Computed values

* Nb$_{4}$P$_{5}$ in I4/m: DFT-PBEsol atomic volume 16.5 Å³ per atom
* Ca$_{2}$F$_{2}$S in P-3m1: DFT-r2SCAN atomic volume 17.3 Å³ per atom
* Au$_{2}$Bi$_{2}$Ge in P-1: DFT-r2SCAN atomic volume 24.5 Å³ per atom
* CsCuS$_{3}$Zr in Cmcm: rev-vdW-DF2 atomic volume 23.5 Å³ per atom
* LaScSn in I4/mmm: DFT-r2SCAN atomic volume 29.7 Å³ per atom
* Ag$_{3}$BiSe$_{4}$ in I-42m, +2.4% biaxial strain in the (001) plane: PET-MAD-S 1.6 (machine-learned potential) atomic volume 28.6 Å³ per atom
* RuRhCo2Al4 in I4/mmm, -0.75% biaxial strain in the (001) plane: DFT-HSE06 atomic volume 12.0 Å³ per atom
* Rh$_{8}$Ru in I4/mmm, +1% biaxial strain in the (001) plane: PET-OMAD-S (machine-learned potential) atomic volume 13.6 Å³ per atom
* Mo$_{2}$Si$_{3}$Ti$_{3}$ in Amm2, no spin: DFT-r2SCAN atomic volume 14.7 Å³ per atom
* Ga$_{3}$Ni$_{12}$Ta in P4/mmm: DFT-r2SCAN atomic volume 11.3 Å³ per atom
* La2TiAlSe6 in Fm-3m: DFT-r2SCAN atomic volume 24.0 Å³ per atom
* NNb$_{6}$Zn$_{6}$ in Fd-3m: DFT-r2SCAN atomic volume 14.6 Å³ per atom
* BMgO$_{3}$Rb in P2$_{1}$3: DFT-r2SCAN atomic volume 13.9 Å³ per atom
* MgCrSi2O6 in P21/c: r2SCAN+U atomic volume 11.0 Å³ per atom
* O$_{7}$Tc$_{2}$ in Pbca: r2SCAN+rVV10 atomic volume 14.5 Å³ per atom [lab value: volume 15.97 Å³/atom (diffraction)]
* Au$_{7}$Rh in Fm-3m: DFT-r2SCAN atomic volume 17.0 Å³ per atom
* ZrCoGa2 in Cmcm: PET-OMat-S (machine-learned potential) atomic volume 15.6 Å³ per atom
* NaNd(CO3)2 in Pmc21: DFT-r2SCAN atomic volume 11.5 Å³ per atom
* LiNaS$_{2}$Zn in P3m1, -0.75% biaxial strain in the (0001) plane: PET-OMat-S (machine-learned potential) atomic volume 18.6 Å³ per atom
* Ca$_{3}$SbTe in Cmce: r2SCAN+rVV10 atomic volume 31.7 Å³ per atom
* Al$_{7}$Ru in Cmmm: DFT-PBEsol atomic volume 15.0 Å³ per atom
* Re$_{7}$V$_{2}$ in P-3m1, -1.6% biaxial strain in the (0001) plane: DFT-HSE06 atomic volume 14.0 Å³ per atom
* Rb2PaSb2S6 in C2/m: r2SCAN+rVV10 atomic volume 29.8 Å³ per atom
* N$_{10}$Sc$_{5}$Zr$_{4}$ in C2/m: r2SCAN+rVV10 atomic volume 12.1 Å³ per atom